Formula  Symmetry  expt.  Theory  Remark  E_f [eV per atom]
Cm2CF2  P-3m1  -  r2SCAN  -  -2.41
intermetallic Hf6RhZn5  Immm, #71  -  r2SCAN  -  -0.31
W6Ge (tungsten germanide)  P4/mmm, #123  -  r2SCAN  -  0.19
intermetallic Cr2Ni5Ru  Immm, #71  -  r2SCAN  -  0.05
RbAuS (rubidium gold sulfide)  P-6m2, #187  -  HSE06  doubtful: it includes the strain energy of another functional's geometry  -0.64
Ca2Pd2Cu4P5 (calcium palladium copper phosphide)  I4/mmm, #139  -  r2SCAN  -  -0.64
intermetallic Y4MnSn8  Pmm2, #25  -  r2SCAN  -  -0.55
InBr2Cl  C2  -  r2SCAN+rVV10  -  -1.16
Cs4Mg3Cl10 (cesium magnesium chloride)  I4/mmm, #139  -  r2SCAN+rVV10  -  -2.34
RaAg2Au4  C2/c  -  r2SCAN  -  -0.35
K2ThSb2  P-3m1  -  PET-OMat-S (machine-learned potential)  -  -0.55
Ge2Te  Ama2, #40  -  r2SCAN+rVV10  -  0.01
titanium monosulfide  I4_1md, #109  TiS (P63/mmc): formation enthalpy = -65 kcal/mol (298 K)  r2SCAN  -  -1.64
Rb2PaNpTe4 (rubidium protactinium neptunium telluride)  P2/m, #10  -  r2SCAN+rVV10  -  -1.28
intermetallic SmRh2  Fd-3m, #227  formation enthalpy = -197 kJ/mol (by direct synthesis calorimetry)  optB88-vdW  -  -0.73
MgSr2AsPO8  R3m, #160  -  LDA  doubtful: it includes the strain energy of another functional's geometry  -2.69